Crystal & Symmetry & Method & Cell volume per atom [Å³/atom] & measured \\
\hline
HfBe$_7$ & #187 & PET-OMAD-S (machine-learned potential) & 10.5 & - \\
LaLuGe$_2$Cl$_{14}$ & #143 & HSEsol & 38.3 & - \\
cubic BaCl2 & Fm-3m & PBE+D3(BJ) & 32.3 & volume = 32.95 Å³/atom (diffraction) \\
TlTa(BO$_3$)$_2$ & #167 & r2SCAN meta-GGA & 13.2 & - \\
Ba3Ga2N4 & Pnna & HSE06 hybrid DFT & 18.1 & volume = 18.23 Å³/atom (diffraction) \\
RaMgPt$_2$ & #140 & r2SCAN meta-GGA & 24.8 & - \\
K3NaOs2O9 & P63/mmc & r2SCAN meta-GGA & 14.7 & volume = 14.87 Å³/atom (293 K, diffraction) \\
half-Heusler HfPdSn & F-43m & DFT (PBEsol) & 20.6 & volume = 20.83 Å³/atom (diffraction) \\
Ni$_2$MnIn & #139 & r2SCAN meta-GGA & 13.7 & Ni2MnIn (Fm-3m): volume = 14.01 Å³/atom (diffraction) \\
Hf$_5$NiSb$_3$ & #193 & r2SCAN+rVV10 & 19.7 & - \\
Tl$_2$Cu$_2$HfSe$_4$ & #132 & r2SCAN+rVV10 & 24.8 & - \\
CaSm2CF4 & R-3m & r2SCAN meta-GGA & 15.0 & - \\